Computed values

Li2(OH)I (Pnma), interstitial I by DD-RSH-CAM => donor level (+1/0) above E_v 2.73 eV, donor ionization energy (+1/0) 4.60 eV, acceptor ionization energy (0/-1) 2.91 eV, acceptor level (0/-1) below E_c 4.42 eV
monoclinic ordered SiTe0.5Se1.5 (C2, #5) by r²SCAN+rVV10 => magnetic moment per atom 0.00 μB per atom
orthorhombic HfPd6In5 intermetallic (Cmmm, #65) by r²SCAN => average partial charge on hafnium by Bader partitioning 1.78 e, average partial charge on palladium by Bader partitioning -0.75 e, average partial charge on indium by Bader partitioning 0.54 e
Cu4SnP10 (R3m) by r²SCAN+SOC (remark: The undoped crystal's own electrons and holes change the coefficient by 10 μV/K or more up to 10¹⁸ per cm³ at 600 K and up to 10¹⁹ at 900 K, and the second set's often at heavier doping and lower temperature too. Those values, of which some even have their sign reversed, hang on the gap, and on giving electrons and holes the same relaxation time. r2SCAN usually makes a gap too narrow. HSE06 gives these bands a gap of 1.04 eV) => Seebeck tensor component S_aa at 300 K without doping -422 μV K⁻¹, Seebeck tensor component S_aa at 600 K without doping -364 μV K⁻¹, Seebeck tensor component S_aa at 900 K without doping -299 μV K⁻¹, S_c (undoped, 300 K) -597 μV K⁻¹, S_c (undoped, 600 K) -222 μV K⁻¹, S_c (undoped, 900 K) -103 μV K⁻¹
TlLaP2Se6 (P21/c) by r²SCAN+rVV10 => hole effective mass at 9 degrees from the crystallographic a direction 1.0 m₀, effective mass of holes in the b direction 2.6 m₀, hole effective mass at 9° from the normal to the ab plane 3.1 m₀
rhombohedral FH7Lu8O8 (R3m, #160) by PBEsol => directionally averaged hole effective mass (harmonic mean) 1.093 m₀
orthorhombic TiO(SO4)·H2O (P212121, #19) by r²SCAN => valence-band separation E_v1 − E_v2 0.00 eV
cubic In6O9PtSi2 (Fm-3m, #225), free carriers (electrons) by HSE06+SOC => S (600 K, doping 1e+18 cm⁻³) -559 μV K⁻¹, S (600 K, doping 1e+19 cm⁻³) -362 μV K⁻¹, S (600 K, doping 1e+20 cm⁻³) -177 μV K⁻¹, S (600 K, doping 1e+21 cm⁻³) -53 μV K⁻¹
tetragonal Y2CoPt intermetallic (P4/mmm, #123), on the lattice of Y2CoNi by v2-sregTM => magnetic moment per atom 0.19 μB per atom
tetragonal Pt8Sn intermetallic (I4/mmm, #139) by PET-OMat-S (machine-learned potential) (remark: without LO-TO splitting) => highest optical phonon frequency at Γ 166 cm-1
hexagonal CaAg2Ga3 intermetallic (P6/mmm, #191) by HSE06 => ΔH_f -0.26 eV/atom
rhombohedral LaOF (R-3m) by r²SCAN+U ΔSCF, scaled to measurement => estimated E_abs (Ce³⁺, lowest 4f→5d) 3.45 eV
SrCa2P2 (P-3m1) by r²SCAN => calculated density 2.66 g/cc, energy relative to competing phases -41 meV atom⁻¹, energy of cohesion 3.90 eV/atom
hexagonal ErAgPb intermetallic (P-62m, #189) by r²SCAN => lead 6p occupation number per atom 3.3, Pb 6p-band center vs. E_F (occupied states) -2.68 eV
monoclinic calcium bismuth chromium oxide Ca2BiCrO6 (P21/m, #11), at 600 K by r²SCAN+U => median mean free path of heat-carrying phonons 15 nm, thermal-conductivity-weighted median phonon group velocity 3.2 km/s, median phonon lifetime (heat-carrying modes) 3.6 ps
rhombohedral KO8OsP2 (R-3, #148), 189Os Mössbauer parameters by r²SCAN => Os IS (vs. 189Ir source) 0.25 mm/s
Y3Zn3Al2 (Cmcm) by r²SCAN => bulk elastic modulus 73 GPa
monoclinic FMn4O7 (Cc, #9) by r²SCAN+U => avg. Bader vol. (Mn) 6.9 Å3, avg. Bader vol. (O) 10.9 Å3, avg. Bader vol. (F) 10.3 Å3
α-MoB2 (P6/mmm), +1% uniaxial strain along [1-100] by PBEsol => cell volume per atom 8.7 Å^3/atom; vs experimental value: unstrained MoB2 (P6/mmm): volume = 8.36 Å³/atom (diffraction)
Rb2AgHgF6 (Fm-3m) by r²SCAN => fluorine 2p occupation number per atom 5.7, F 2p-band center vs. E_F (occupied states) -3.67 eV
rhombohedral manganese silicide Mn5Si (R32, #155) by PBEsol => calculated band gap 0.00 eV
tetragonal C4LaN8RbSi (I-4, #82) by DD-RSH-CAM with spin-orbit coupling => calculated DD-RSH-CAM minimum direct gap minus fundamental gap 0.15 eV
SbSeS (Cm) by r²SCAN+D3(BJ) => ΔH_f -0.27 eV/atom
tetragonal magnesium zirconium palladium antimonide MgZrPd2Sb2 (I-42d, #122), at 300 K by r²SCAN => κ_ph ∥ a 8.1 W m-1 K-1, κ_L,b 8.1 W m-1 K-1, phonon thermal conductivity parallel to c 8.0 W m-1 K-1